{"compound": "Sc4S3", "space_group": "#220", "method": "r2SCAN meta-GGA", "magnetic moment [Bohr magnetons per atom]": 0.00}
{"compound": "PdTl2", "space_group": "I4/mcm", "method": "r2SCAN meta-GGA", "G [GPa]": 17, "E-modulus [GPa]": 47}
{"compound": "K2Tl2CrCl6", "space_group": "C2/m", "method": "r²SCAN+U+rVV10 shifted to the HSE06 gap", "refractive index at 589 nm in a direction 14° from the a axis": 1.76, "RI at 589 nm (along b)": 1.80, "n(589 nm) at 33° from c": 1.80}
{"compound": "AlTa5Si2", "space_group": "#69", "system": "indium on the aluminum site, substitution level 1/4", "method": "r2SCAN meta-GGA", "energy of substitution [eV]": 1.33}
{"compound": "Sb5BP6", "space_group": "#12", "method": "DFT (PBEsol)", "density of electronic states g(E) within roughly 0.4 eV on either side of the Fermi level [states/eV per atom]": 0.256}
{"compound": "Sn3NbS8", "space_group": "#164", "method": "HSE06 hybrid DFT", "density of electronic states g(E) within roughly 0.4 eV on either side of the Fermi level [states/eV per atom]": 0.257}
{"compound": "SnIn8La2", "space_group": "#123", "method": "r2SCAN meta-GGA", "reflectivity for light of wavelength 450 nm [%]": 69, "reflectivity for light of wavelength 550 nm [%]": 71, "reflectivity for light of wavelength 633 nm [%]": 73, "reflectivity for light of wavelength 650 nm [%]": 73}
{"compound": "TiScSbO6", "space_group": "#163", "system": "temperature: 300 K", "method": "r2SCAN meta-GGA", "third- to second-order force ratio F_3/F_2 in percent at classical thermal displacements": 14, "percent of heat-carrying phonon scattering due to four-phonon processes": 4, "coherences' conductivity κ_C as a percentage of total lattice thermal conductivity": 6}
{"compound": "AlCuBa2", "space_group": "#38", "method": "r2SCAN meta-GGA", "imaginary part of the interband dielectric function at 0.5 eV": 45, "imaginary part of the interband dielectric function at 0.75 eV": 28, "imaginary part of the interband dielectric function at 1 eV": 18, "imaginary part of the interband dielectric function at 1.25 eV": 15, "imaginary part of the interband dielectric function at 1.5 eV": 16, "imaginary part of the interband dielectric function at 2 eV": 15}
{"compound": "BiFeIrO6", "space_group": "P-31c", "method": "HSE06 hybrid DFT", "maximum absolute local magnetic moment on Fe (atomic-sphere integration) [Bohr magnetons]": 4.09, "maximum absolute local magnetic moment on Ir (atomic-sphere integration) [Bohr magnetons]": 0.51, "maximum absolute local magnetic moment on O (atomic-sphere integration) [Bohr magnetons]": 0.13}
{"compound": "CuGaTeS", "space_group": "Cc", "method": "r²SCAN + spin-orbit coupling", "remark": "The undoped crystal's own electrons and holes change the coefficient by 10 μV/K or more up to 10¹⁸ per cm³ at 900 K, and the second set's often at heavier doping and lower temperature too. Those values hang on the gap, and on giving electrons and holes the same relaxation time. r2SCAN usually makes a gap too narrow. HSE06 gives these bands a gap of 1.55 eV", "thermopower S (undoped, T = 600 K) [μV K⁻¹]": -485, "thermopower S (undoped, T = 900 K) [μV K⁻¹]": -340}
{"compound": "V2PaCeO8", "space_group": "#5", "method": "r²SCAN+U", "Curie point T_c [K]": 63, "mean-field ordering temperature [K]": 86, "Curie-Weiss temperature θ_CW [K]": 77, "bandwidth of the spin-wave dispersion [meV]": 53, "stiffness constant D in the magnon dispersion E = Dq² [meV Å²]": 95, "A_ex [pJ/m]": 0.80}
{"compound": "Y2S3", "space_group": "#11", "method": "r2SCAN meta-GGA", "mean Bader basin volume V_Bader of Y [Å³]": 14.5, "mean Bader basin volume V_Bader of S [Å³]": 29.1}
{"compound": "WC-type VN", "space_group": "P-6m2", "method": "isotropic Eliashberg theory in r²SCAN", "T_c (isotropic Migdal–Eliashberg) [K]": 0.0, "experiment": "VN (NaCl type, Fm-3m): superconducting temperature = 8.5 K (1% vacancies)"}
{"compound": "SrHfAs2O8", "space_group": "#12", "method": "r2SCAN meta-GGA", "energy offset between the first and second valence bands [eV]": 0.17}
{"compound": "Sn4CuIrLa2", "space_group": "#38", "method": "r2SCAN meta-GGA", "ρλ figure of merit along the worst transport axis [×10⁻¹⁶ Ω m²]": 52.4}
{"compound": "InAuZr", "space_group": "#216", "method": "r2SCAN meta-GGA", "crystal density [g/cc]": 9.90, "formation energy with respect to competing phases [meV/atom]": -75, "crystal binding energy relative to isolated atoms [eV per atom]": 4.45}
{"compound": "TiMoVO6", "space_group": "P42nm", "system": "(100) surface, 9.4 Å film", "method": "DFT-LDA", "remark": "doubtful: the gap is so narrow that the bands may be crossed or inverted", "calculated direct band gap [eV]": 0.089}
{"compound": "Si (110) contacted by Zr3Au", "method": "r²SCAN with HSE06 band edges", "remark": "this method failed its lab check", "n-type Schottky barrier [eV]": 0.31, "p-type Schottky barrier [eV]": 0.81}
{"compound": "Bi2Sr2O5", "space_group": "#62", "method": "revPBE", "unit cell dimension a [Å]": 15.292, "length of lattice vector b [Å]": 6.262, "c-axis length [Å]": 7.838, "experiment": "a = 14.307 Å (powder XRD, on the paper's own axes)"}
{"compound": "CrF3", "space_group": "R-3c", "system": "ion: F, by: vacancy, directions: 1", "method": "a search for hops corrected in HSE06 (with a learned potential, which alone relaxed some or all structures)", "remark": "here with no correction for the supercell's size", "activation energy for fluorine migration by the vacancy mechanism along the most favourable path, calculated with HSE06 [eV]": 0.887}
{"compound": "Pd3La3Ge", "space_group": "#44", "method": "r2SCAN meta-GGA", "mean atomic volume [Å3/atom]": 24.8}
{"compound": "IrMgGe", "space_group": "#189", "method": "r2SCAN meta-GGA", "hyperbolic bandwidth [eV]": 0.00, "average interband dielectric loss factor ε″ over the 800–2500 nm band": 19}
{"compound": "Pt2CoSc3", "space_group": "#123", "method": "TASK", "density of electronic states g(E) within roughly 0.2 eV on either side of the Fermi level [states/eV per atom]": 0.475, "spin polarisation near the Fermi level [%]": -3.08, "highest spin moment of any atom [Bohr magnetons]": 1.378}